With r²SCAN+rVV10, we obtain for lithium indium selenide (LiInSe2) [R-3m, #166] a calculated min. direct gap of 1.499 eV. As measured, LiInSe2 (Pna21) has a band gap of 2.86 eV.
With HSE06, we obtain for CaPbN2 [I-42d, #122] a calculated min. direct gap of 1.355 eV.
Calculations on HgAl4As4Se [R3m, #160] with HSE06 yield a calculated min. direct gap of 1.919 eV.
With TASK, we obtain for MgPbZn2Se2S2 [Cm] (on the lattice of MgHgZn2Se2S2) a calculated min. direct gap of 2.314 eV.
Calculations on Ca4AsP11 [P1] (-1% biaxial strain in the (100) plane) with PBEsol yield a calculated min. direct gap of 1.030 eV.
Calculations on LaScAl2O6 [P-3m1, #164] (uniaxially strained by +1.5% along [11-20]) with r2SCAN yield a calculated min. direct gap of 4.303 eV.
Calculations on CuAu-ordered copper aluminum sulfide (at 6 gigapascals) with PBEsol yield a calculated min. direct gap of 1.769 eV. Experimentally, CuAlS2 (I-42d) at ambient pressure has a band gap of 3.49 eV (300 K, optical).
Calculations on Pb4Hg2S3Se3 [C2/m, #12] with HSE06 (remark: doubtful) yield a calculated min. direct gap of 0.543 eV.